Compound; Space group; System; Functional; Remark; Result; experiment
half-Heusler TiIrSb; -; valence-band holes; HSE06+SOC; -; "Seebeck coefficient at 300 K and a carrier concentration of 1e+18 cm⁻³ 566 uV/K; Seebeck coefficient at 300 K and a carrier concentration of 1e+19 cm⁻³ 369 uV/K; Seebeck coefficient at 300 K and a carrier concentration of 1e+20 cm⁻³ 185 uV/K; Seebeck coefficient at 300 K and a carrier concentration of 1e+21 cm⁻³ 66 uV/K"; -
Lu2MnFeO6; P21/c; -; r2SCAN meta-GGA; -; "crystal density 8.49 g/cm3; cohesive energy 6.24 eV per atom"; -
orthorhombic CaIrCu; Imma; -; r2SCAN meta-GGA; -; E_form -0.37 eV per atom; -
monoclinic SrV2O6; C2/m; -; r²SCAN+D3(BJ); -; "lowest optical-branch frequency at the BZ center (negative for an imaginary mode) 93.39 cm⁻¹; ⟨ε_∞⟩ 4.662; directionally averaged long-wavelength refractive index 2.159"; -
orthorhombic ordered Ta0.5Nb0.5Au2; Cmmm; -; r2SCAN meta-GGA; metallic, and in good metals electrons carry most of the heat; "ratio of bulk to shear moduli (K/G) 3.40; longitudinal wave speed c_L 3.81 km/s; transverse sound velocity 1.75 km/s; Debye velocity 1.98 km/s; characteristic Debye temperature Θ 227 K; minimum lattice thermal conductivity 0.61 W/(m·K)"; -
cubic perovskite SrFeO3; Pm-3m; -; r²SCAN+SOC; -; net magnetic moment μ 0.78 μ_B/atom; saturation moment per atom 0.7 μB (in a saturating field, 4 K, pulsed-field magnetization along [111])
orthorhombic CrB2O6; Ibam; -; r2SCAN meta-GGA; -; "shortest B–O bond length 1.38 Å; shortest Cr–O bond length 1.65 Å"; -
monoclinic Ba2Sr3As4; P21/c; point defect C_{As}, lattice site 4e (0.0, 0.11, 0.61), growth environment where the defect forms most readily; r²SCAN+rVV10 with HSE06 band edges; -; "energy of formation for net charge +2 with the electron chemical potential at the VBM 3.09 eV; energy of formation for net charge +1 with the electron chemical potential at the VBM 2.83 eV; energy of formation for net charge 0 with the electron chemical potential at the VBM 3.40 eV; energy of formation for net charge -1 with the electron chemical potential at the VBM 4.38 eV"; -